DFT results

When Ca₂TaMoO₆ (P2₁/c) is calculated with r2SCAN+U, the molar heat capacity at constant volume at 50 K is 25 J/(mol K), the molar heat capacity at constant volume at 100 K is 81 J/(mol K), the molar heat capacity at constant volume at 200 K is 158 J/(mol K), the molar heat capacity at constant volume at 298 K is 196 J/(mol K), the molar heat capacity at constant volume at 600 K is 233 J/(mol K) and the molar heat capacity at constant volume at 1000 K is 243 J/(mol K).
We ran r2SCAN meta-GGA on naquite (FeSi) and found that its molar heat capacity at constant volume at 50 K is 3.4 J/(mol K), its molar heat capacity at constant volume at 100 K is 16.6 J/(mol K), its molar heat capacity at constant volume at 200 K is 35.2 J/(mol K), its molar heat capacity at constant volume at 298 K is 42.2 J/(mol K), its molar heat capacity at constant volume at 600 K is 47.8 J/(mol K) and its molar heat capacity at constant volume at 1000 K is 49.2 J/(mol K). In the lab, it shows a heat capacity of 48.18 J/(mol K) (single crystal, 297.99 K, adiabatic calorimetry).
When Ca2TeF2 (I4/mmm) is calculated with r2SCAN meta-GGA, the molar heat capacity at constant volume at 50 K is 29.5 J/(mol K), the molar heat capacity at constant volume at 100 K is 68.0 J/(mol K), the molar heat capacity at constant volume at 200 K is 103.5 J/(mol K), the molar heat capacity at constant volume at 298 K is 114.0 J/(mol K), the molar heat capacity at constant volume at 600 K is 122.0 J/(mol K) and the molar heat capacity at constant volume at 1000 K is 123.5 J/(mol K).
We ran r2SCAN meta-GGA on trigonal KLiSO₄ and found that its molar heat capacity at constant volume at 50 K is 33.6 J/(mol K), its molar heat capacity at constant volume at 100 K is 62.3 J/(mol K), its molar heat capacity at constant volume at 200 K is 95.9 J/(mol K), its molar heat capacity at constant volume at 298 K is 118.3 J/(mol K), its molar heat capacity at constant volume at 600 K is 151.9 J/(mol K) and its molar heat capacity at constant volume at 1000 K is 165.2 J/(mol K).
When Rb₃NaTh₂S₆ (C2/m) is calculated with r2SCAN+rVV10, the molar heat capacity at constant volume at 50 K is 109 J/(mol K), the molar heat capacity at constant volume at 100 K is 204 J/(mol K), the molar heat capacity at constant volume at 200 K is 266 J/(mol K), the molar heat capacity at constant volume at 298 K is 283 J/(mol K), the molar heat capacity at constant volume at 600 K is 295 J/(mol K) and the molar heat capacity at constant volume at 1000 K is 298 J/(mol K).
We ran r2SCAN+rVV10 on Sr₄TeS₃ (R3̄m) and found that its molar heat capacity at constant volume at 50 K is 68.0 J/(mol K), its molar heat capacity at constant volume at 100 K is 139.2 J/(mol K), its molar heat capacity at constant volume at 200 K is 180.8 J/(mol K), its molar heat capacity at constant volume at 298 K is 190.4 J/(mol K), its molar heat capacity at constant volume at 600 K is 197.6 J/(mol K) and its molar heat capacity at constant volume at 1000 K is 198.4 J/(mol K).
We ran r2SCAN meta-GGA on τ-MnAl (P4/mmm) and found that its molar heat capacity at constant volume at 50 K is 5.0 J/(mol K), its molar heat capacity at constant volume at 100 K is 21.2 J/(mol K), its molar heat capacity at constant volume at 200 K is 38.8 J/(mol K), its molar heat capacity at constant volume at 298 K is 44.4 J/(mol K), its molar heat capacity at constant volume at 600 K is 48.4 J/(mol K) and its molar heat capacity at constant volume at 1000 K is 49.4 J/(mol K).
We ran r2SCAN meta-GGA on half-Heusler ZrIrAs (F4̄3m) and found that its molar heat capacity at constant volume at 50 K is 18.9 J/(mol K), its molar heat capacity at constant volume at 100 K is 46.8 J/(mol K), its molar heat capacity at constant volume at 200 K is 65.7 J/(mol K), its molar heat capacity at constant volume at 298 K is 70.5 J/(mol K), its molar heat capacity at constant volume at 600 K is 73.8 J/(mol K) and its molar heat capacity at constant volume at 1000 K is 74.4 J/(mol K).
We ran r2SCAN+U on MnInVF₆ (C2) and found that its molar heat capacity at constant volume at 50 K is 62.1 J/(mol K), its molar heat capacity at constant volume at 100 K is 110.7 J/(mol K), its molar heat capacity at constant volume at 200 K is 170.1 J/(mol K), its molar heat capacity at constant volume at 298 K is 195.3 J/(mol K), its molar heat capacity at constant volume at 600 K is 216.0 J/(mol K) and its molar heat capacity at constant volume at 1000 K is 221.4 J/(mol K).
We ran r2SCAN meta-GGA on Lu₆RuO₁₂ (R3̄) and found that its molar heat capacity at constant volume at 50 K is 76 J/(mol K), its molar heat capacity at constant volume at 100 K is 173 J/(mol K), its molar heat capacity at constant volume at 200 K is 310 J/(mol K), its molar heat capacity at constant volume at 298 K is 380 J/(mol K), its molar heat capacity at constant volume at 600 K is 446 J/(mol K) and its molar heat capacity at constant volume at 1000 K is 464 J/(mol K).
When CoCrWO₆ (P4₂nm) is calculated with r2SCAN+U, the molar heat capacity at constant volume at 50 K is 12.6 J/(mol K), the molar heat capacity at constant volume at 100 K is 47.7 J/(mol K), the molar heat capacity at constant volume at 200 K is 117.0 J/(mol K), the molar heat capacity at constant volume at 298 K is 158.4 J/(mol K), the molar heat capacity at constant volume at 600 K is 203.4 J/(mol K) and the molar heat capacity at constant volume at 1000 K is 216.0 J/(mol K).
We ran r2SCAN meta-GGA on CaPdP₂O₇ (Imma) and found that its molar heat capacity at constant volume at 50 K is 29 J/(mol K), its molar heat capacity at constant volume at 100 K is 75 J/(mol K), its molar heat capacity at constant volume at 200 K is 140 J/(mol K), its molar heat capacity at constant volume at 298 K is 180 J/(mol K), its molar heat capacity at constant volume at 600 K is 238 J/(mol K) and its molar heat capacity at constant volume at 1000 K is 260 J/(mol K).